First-principles data

| Compound | Symmetry | Case | Functional | Remark | Result |
|---|---|---|---|---|---|
| Ga2GeO5 | Cmcm, No. 63 | native Ge interstitial | DFT-HSE06 | further charges may be stable | trap level E_t − E_v (2+/+) 4.48 eV; trap depth E_c − E_t (2+/+) 0.07 eV; trap level E_t − E_v (+/0) 4.53 eV; trap depth E_c − E_t (+/0) 0.02 eV |
| AlNaS2 | R-3m, No. 166 | - | GW (G₀W₀@r²SCAN) | - | theoretical band gap E_g 4.2 eV |
| Cs3MnH5 | I4/mcm | - | r²SCAN shifted to the HSE06 gap | - | ordinary refractive index at 589 nm 1.77; refractive index along the c axis at 589 nm 1.79 |
| CdCu2S3SeSn(20-1) slab | Cm, No. 8 | Cu2SeS termination above CdSnS2, from the bulk band edges | DFT-HSE06 | - | surface EA 5.2 eV |
| Sr3LaSi8 | P-4m2 | - | DFT-r2SCAN | - | formation energy per atom -0.5 eV/atom |
| Al6BiGa2P6Sb | Cm, No. 8 | at 1.5 GPa | DFT (LDA) | doubtful: the average over energy may be far from the value at the Fermi level itself, and can even change the other way | N(E) within ~0.4 eV of E_F 0.112 states/eV per atom |
| NiRh2Zn | I-4m2 | - | DFT-r2SCAN | - | G 83.1 GPa; tensile modulus 222 GPa; Poisson's ratio σ 0.33; density 10.7 g/cc; bulk modulus of elasticity 221 GPa; universal elastic anisotropy index 0.90 |
| GdScSi | I4/mmm, No. 139 | - | DFT-r2SCAN | - | max. atomic moment 7.32 Bohr magnetons; μ_0M 1.35 T; absolute spin polarisation at the Fermi level 59 %; min(E_non-FM) − E_FM 51 meV per magnetic atom |
| BrCl2GaSr | P2_1/m, No. 11 | - | DFT-HSE06 | - | theoretical minimum direct band gap 4.50 eV; bandgap calculated with spin–orbit coupling (SOC) 4.23 eV |
| full-Heusler Fe2GaV | - | - | DFT-r2SCAN | - | average on-site plus induced spin moment μ_s per Fe 1.3 Bohr magnetons |
| Cs2GdI6Na | Fm-3m, No. 225 | - | an estimate of Ce³⁺'s light (r²SCAN+U ΔSCF and a learned potential's force constants, scaled to measurement) | - | estimated Ce³⁺ 5d→4f emission energy 3.09 eV |
| O6Sr2TeZn | C2/m, No. 12 | electron carriers | r²SCAN + spin-orbit coupling | - | max. power factor/τ (T = 300 K) 2.5 ×10¹⁰ W/(m K² s); max. power factor/τ (T = 600 K) 7.0 ×10¹⁰ W/(m K² s); max. power factor/τ (T = 900 K) 13 ×10¹⁰ W/(m K² s) |
| CaLaO6SbSr | P-1, No. 2 | - | DFT-HSE06 | - | theoretical band gap E_g 5.3 eV |
| Ag2CuY4Zn | R-3m, No. 166 | - | DFT-r2SCAN | - | average Bader charge of Y 1.55 e; average Bader charge of Cu -1.52 e; average Bader charge of Ag -1.67 e; average Bader charge of Zn -1.33 e |
| As2Te2W | R3m, No. 160 | - | TASK | - | theoretical E_g^dir − E_g (TASK) 0.18 eV |
| HfIr6Si4 | P-6m2, No. 187 | - | DFT-r2SCAN | - | imaginary part of the interband dielectric function at 3 eV 16; imaginary part of the interband dielectric function at 5 eV 11 |
| Nb4GaSnC2 | P-6m2 | - | DFT-r2SCAN | - | 11 component of the elastic stiffness tensor in Voigt notation 290 GPa; 12 component of the elastic stiffness tensor in Voigt notation 95.3 GPa; 13 component of the elastic stiffness tensor in Voigt notation 141 GPa; 33 component of the elastic stiffness tensor in Voigt notation 270 GPa; 44 component of the elastic stiffness tensor in Voigt notation 118 GPa |
| BiGa2S4 | P4/nnc, No. 126 | hole transport | HSE06 + spin-orbit coupling | - | thermoelectric power at 600 K and a carrier density of 1e+18 cm⁻³ 727 μV/K; thermoelectric power at 600 K and a carrier density of 1e+19 cm⁻³ 529 μV/K; thermoelectric power at 600 K and a carrier density of 1e+20 cm⁻³ 332 μV/K; thermoelectric power at 600 K and a carrier density of 1e+21 cm⁻³ 143 μV/K |
| MnO8Sb2Sn | Cmmm, No. 65 | - | r²SCAN+U | - | density of states at the Fermi level with spin-orbit coupling 0.04 per eV per atom |
| CaMnO6SrTi | Pma2, No. 28 | - | r²SCAN+U | - | V/N 11 Å3/atom |
| In3P2As | Imm2 | - | DFT-r2SCAN | - | harmonic average of the effective mass of holes over crystal directions 0.129 mₑ |
| AgAl6 | R-3, No. 148 | - | DFT-r2SCAN | - | V_zz at the Ag nucleus 0.00 ×10²¹ V/m²; V_zz at the Al nucleus 0.41 ×10²¹ V/m²; asymmetry parameter η of the Al EFG tensor 0.61; Al quadrupolar coupling magnitude 1.47 MHz; highest zero-field quadrupole resonance frequency of the Al nuclei 0.414 MHz |
| Ca6Al7O16F | I-42d | - | DFT-r2SCAN | - | d_NN(Al–O) 1.73 Å; d_NN(Ca–F) 2.29 Å; d_NN(Ca–O) 2.33 Å |
| Be6NiO8 | Fm-3m, No. 225 | - | DFT-r2SCAN | - | harmonic average of the effective mass of holes over crystal directions 1.110 mₑ; arithmetic mean of the Voigt and Reuss shear moduli 135.1 GPa; aggregate Young's modulus Y (VRH) 338.1 GPa; single-crystal elastic constant C11 303.9 GPa; single-crystal elastic constant C12 187.2 GPa; single-crystal elastic constant C44 234.4 GPa |
| I5In3Tl2 | C2/m, No. 12 | - | r²SCAN+rVV10 | - | b-axis hole effective mass 0.32 mₑ; hole mass 8° off the ab-plane normal 0.33 mₑ; hole effective mass at 8° from the a axis 0.37 mₑ |
| AlSc3Zr4 | Immm, No. 71 | - | DFT-r2SCAN | - | real part of the dielectric function at 633 nm 1.3; imaginary part of the dielectric constant at a wavelength of 633 nm 25 |
| CaHgSiO4·H2O | Cc, No. 9 | - | DFT-r2SCAN | - | ΔE_hull 29 meV/atom; E_coh 4.61 eV/atom; density 4.93 g/cc; formation energy with SOC -2.005 eV/atom |
| O8PbZr3 | I-42m, No. 121 | - | DFT-r2SCAN | - | average on-site IFC (Pb) 357 N/m; average on-site IFC (Zr) 299 N/m; average on-site IFC (O) 201 N/m |
| O4TiZr | P2_1/c, No. 14 | - | r²SCAN shifted to the HSE06 gap | - | direct optical absorption onset E_onset at 1 μm⁻¹ 4.21 eV; theoretical absorption onset relative to the band gap 0.50 eV; direct optical absorption onset E_onset at 10 μm⁻¹ 4.55 eV; coefficient of direct absorption for 589 nm light 0.00 per μm; ideal solar cell efficiency for a 0.5 μm thick absorber with direct absorption only 0.0 % |
| CaHfO6W | P-31c, No. 163 | - | DFT-r2SCAN | - | conduction-band effective mass parallel to the ab plane 2.4 mₑ; m_e*[001] 4.2 mₑ |
| Ge2SbSe3 | P2_1/m, No. 11 | - | r²SCAN+rVV10 | - | average volume of germanium atoms by Bader partitioning 18.4 Å^3; average volume of antimony atoms by Bader partitioning 26.4 Å^3; average volume of selenium atoms by Bader partitioning 30.7 Å^3 |
| BrNSi | Pbca, No. 61 | - | G0W0 with spin-orbit coupling | - | theoretical band gap E_g 6.9 eV |